Al4Se3SCl4 (#1)
functional: r²SCAN+D3(BJ)
computed electronic band gap: 3.94 eV

Pd5GaP (P4/mmm)
functional: HSE06
computed electronic band gap: 0.00 eV

EuCdGeS4 (#40)
functional: r2SCAN
computed electronic band gap: 0.43 eV
measured: band gap 2.5 eV

C6H3O4N2Cl (C2/c)
functional: r²SCAN+rVV10
computed electronic band gap: 2.54 eV